DFT results

Compound & Space group & Theory & Result & observed \\
\hline
tetragonal MnMg$_2$F$_6$ & P4$_2$/mnm & r²SCAN+U & modulus of rigidity (G) 44 GPa; Young's modulus 115 GPa & - \\
hexagonal Co$_3$Ca$_2$O$_8$ & P6$_3$mc & r²SCAN+U & modulus of rigidity (G) 32.4 GPa; Young's modulus 90.2 GPa; Poisson's coefficient ν 0.39; mass per unit volume 4.25 g/cm^3; B 138 GPa; A$_U$ 0.63 & - \\
tetragonal SnCaSe$_2$F & P4/nmm & r²SCAN+rVV10 & modulus of rigidity (G) 25.0 GPa; Young's modulus 64.2 GPa; Poisson's coefficient ν 0.28; mass per unit volume 5.02 g/cm^3; B 45.7 GPa; A$_U$ 1.6 & - \\
orthorhombic WTa$_2$Ge$_6$ & C222 & r2SCAN meta-GGA & modulus of rigidity (G) 121 GPa; Young's modulus 293 GPa; Poisson's coefficient ν 0.21; mass per unit volume 11.5 g/cm^3; B 169 GPa; A$_U$ 0.09 & - \\
tetragonal BeRh$_5$Sc$_2$B$_2$ & P4/mbm & r2SCAN meta-GGA & modulus of rigidity (G) 98.0 GPa; Young's modulus 254 GPa; Poisson's coefficient ν 0.30; mass per unit volume 8.43 g/cm^3; B 209 GPa; A$_U$ 0.11 & - \\
monoclinic IrBiF$_8$ & P2$_1$/m & r²SCAN+rVV10 & modulus of rigidity (G) 13.0 GPa; Young's modulus 34.7 GPa; Poisson's coefficient ν 0.33; mass per unit volume 6.42 g/cm^3; B 32.8 GPa; A$_U$ 0.55 & - \\
orthorhombic Sn$_2$InIr$_2$RhY$_3$ & Amm2 & r2SCAN meta-GGA & modulus of rigidity (G) 39.5 GPa; Young's modulus 107 GPa; Poisson's coefficient ν 0.35; mass per unit volume 9.70 g/cm^3; B 120 GPa; A$_U$ 0.98 & - \\
monoclinic VGa$_4$O$_8$ & C2/m & r²SCAN+U & modulus of rigidity (G) 80.9 GPa; Young's modulus 210 GPa; Poisson's coefficient ν 0.30; mass per unit volume 5.31 g/cm^3; B 166 GPa; A$_U$ 0.67 & - \\
rhombohedral SnCdF$_6$ & R$\bar{3}$ & r²SCAN+rVV10 & modulus of rigidity (G) 18 GPa; Young's modulus 44 GPa & - \\
tetragonal CoCrBaP$_2$ & I$\bar{4}$m2 & r2SCAN meta-GGA & modulus of rigidity (G) 43.2 GPa; Young's modulus 106 GPa; Poisson's coefficient ν 0.22; mass per unit volume 5.34 g/cm^3; B 63.8 GPa; A$_U$ 0.35 & - \\
In2S3 & Cmc21 & r²SCAN+rVV10 & modulus of rigidity (G) 15.9 GPa; Young's modulus 42.1 GPa; Poisson's coefficient ν 0.33; mass per unit volume 4.54 g/cm^3; B 34.8 GPa; A$_U$ 5.6 & In2S3 (I41/amd): bulk modulus 63 GPa (powder, high-pressure X-ray diffraction); In2S3 (β, I41/amd): density 4.613 g/cm³ (single crystal) \\
monoclinic VTi$_3$Ca$_3$SrN$_8$ & P2$_1$/m & r2SCAN meta-GGA & modulus of rigidity (G) 47 GPa; Young's modulus 126 GPa & - \\
orthorhombic InAgTi & Cmcm & r2SCAN meta-GGA & modulus of rigidity (G) 40.6 GPa; Young's modulus 107 GPa; Poisson's coefficient ν 0.32; mass per unit volume 8.00 g/cm^3; B 98.5 GPa; A$_U$ 0.55 & - \\
trigonal AgRh$_2$Ba$_6$ & P$\bar{3}$1m & r2SCAN meta-GGA & modulus of rigidity (G) 7 GPa; Young's modulus 19 GPa & - \\
hexagonal CuZr$_6$Se$_2$ & P$\bar{6}$2m & r2SCAN meta-GGA & modulus of rigidity (G) 64.1 GPa; Young's modulus 164 GPa; Poisson's coefficient ν 0.28; mass per unit volume 7.20 g/cm^3; B 124 GPa; A$_U$ 0.05 & - \\
monoclinic PdLa$_4$S$_7$ & C2/m & r2SCAN meta-GGA & modulus of rigidity (G) 24.6 GPa; Young's modulus 65.7 GPa; Poisson's coefficient ν 0.34; mass per unit volume 4.92 g/cm^3; B 64.3 GPa; A$_U$ 2.1 & - \\
Hf6Nb2Mn11 & P-6m2 & r2SCAN meta-GGA & modulus of rigidity (G) 76 GPa; Young's modulus 180 GPa & - \\
cubic SnNb$_6$Sb & Pm$\bar{3}$ & r2SCAN meta-GGA & modulus of rigidity (G) 63.6 GPa; Young's modulus 170 GPa; Poisson's coefficient ν 0.34; mass per unit volume 8.94 g/cm^3; B 176 GPa; A$_U$ 0.22 & - \\
tetragonal Sn$_2$Ru$_2$La & I4/mmm & r2SCAN meta-GGA & modulus of rigidity (G) 39.3 GPa; Young's modulus 105 GPa; Poisson's coefficient ν 0.34; mass per unit volume 8.61 g/cm^3; B 110 GPa; A$_U$ 0.38 & - \\
LiYB & Cmcm & r2SCAN meta-GGA & modulus of rigidity (G) 27 GPa; Young's modulus 63 GPa & - \\
orthorhombic Mg$_5$SrGe$_2$ & Immm & r2SCAN meta-GGA & modulus of rigidity (G) 36.2 GPa; Young's modulus 85.8 GPa; Poisson's coefficient ν 0.19; mass per unit volume 3.15 g/cm^3; B 45.6 GPa; A$_U$ 0.05 & - \\
Hf4CoGa & P4/nbm & r2SCAN meta-GGA & modulus of rigidity (G) 32 GPa; Young's modulus 87 GPa & - \\
monoclinic Sc$_5$As$_4$S$_2$ & C2/m & r2SCAN meta-GGA & modulus of rigidity (G) 44 GPa; Young's modulus 109 GPa & - \\
hexagonal TiZrAs$_2$ & P6$_3$mc & r2SCAN meta-GGA & modulus of rigidity (G) 75 GPa; Young's modulus 189 GPa & - \\
rhombohedral YLa$_3$O$_6$ & R$\bar{3}$ & r2SCAN meta-GGA & modulus of rigidity (G) 45.8 GPa; Young's modulus 122 GPa; Poisson's coefficient ν 0.34; mass per unit volume 5.71 g/cm^3; B 124 GPa; A$_U$ 0.32 & - \\
cubic GaCoGe & F$\bar{4}$3m & r2SCAN meta-GGA & modulus of rigidity (G) 44.9 GPa; Young's modulus 122 GPa; Poisson's coefficient ν 0.36; mass per unit volume 7.67 g/cm^3; B 142 GPa; A$_U$ 0.11 & - \\
quartz-type AlAsO$_4$ & - & r²SCAN+rVV10 & modulus of rigidity (G) 27 GPa; Young's modulus 65 GPa & - \\
hexagonal Ag$_6$Sr$_2$Ba & P6/mmm & r2SCAN meta-GGA & modulus of rigidity (G) 17.1 GPa; Young's modulus 45.0 GPa; Poisson's coefficient ν 0.31; mass per unit volume 6.40 g/cm^3; B 36.8 GPa; A$_U$ 0.37 & - \\
tetragonal Ir$_4$MnLa$_2$P$_3$ & P$\bar{4}$m2 & r2SCAN meta-GGA & modulus of rigidity (G) 82.7 GPa; Young's modulus 215 GPa; Poisson's coefficient ν 0.30; mass per unit volume 11.6 g/cm^3; B 180 GPa; A$_U$ 0.12 & - \\
tetragonal Zr$_5$Ge$_4$ & P4$_1$2$_1$2 & r2SCAN meta-GGA & modulus of rigidity (G) 78 GPa; Young's modulus 196 GPa & - \\
Mg2AlSbO6 & R3 & r2SCAN meta-GGA & modulus of rigidity (G) 115 GPa; Young's modulus 288 GPa; Poisson's coefficient ν 0.25; mass per unit volume 4.87 g/cm^3; B 194 GPa; A$_U$ 0.11 & - \\
orthorhombic CoLuSi & Pnma & r2SCAN meta-GGA & modulus of rigidity (G) 77.0 GPa; Young's modulus 191 GPa; Poisson's coefficient ν 0.24; mass per unit volume 9.24 g/cm^3; B 121 GPa; A$_U$ 0.42 & - \\